Calculated properties

At the DFT-PBEsol level, Li1 N1 O3 in R-3c, #167 (biaxial ε$_{∥}$ = +2.4%, (0001) plane) shows a volume of 9.8 A^3/atom.

In experiments on Sc1 Te1 (P63/mmc), the volume is 24.71 Å³/atom (293 K, diffraction). According to DFT-r2SCAN, Sc1 Te1 in P6$_{3}$/mmc, #194 (spin polarisation off) has a volume of 25.6 A^3/atom.

Measurements on B4 Fe1 (Pnnm) find a volume of 7.28 Å³/atom (diffraction). According to DFT-r2SCAN, B4 Fe1 in Pnnm, #58 has a volume of 7.1 A^3/atom.

According to DFT-PBE, ordered Rb$_{0.25}$K$_{0.75}$Cl in Pm-3m, #221 has a volume of 34.1 A^3/atom.

Experimentally, CdS (F-43m) has a volume of 24.81 Å³/atom (diffraction). At the MACE-MPA-0 (machine-learned potential) level, zinc-blende CdS in F-43m shows a volume of 26.3 A^3/atom.

According to r2SCAN+U, Cr1 Mo2 O6 V1 in R-3, #148 has a volume of 10.9 A^3/atom.

As measured, SrO (Fm-3m) has a volume of 17.01 Å³/atom (diffraction). At the DFT-PBE level, rock-salt SrO in Fm-3m, #225 shows a volume of 17.5 A^3/atom.

When Ag1 Ga1 Te2 (I-42d) is measured, the volume is 29.51 Å³/atom (diffraction). According to PBE+D3(BJ), Ag1 Ga1 Te2 in Pmn2$_{1}$, #31 has a volume of 31.0 A^3/atom.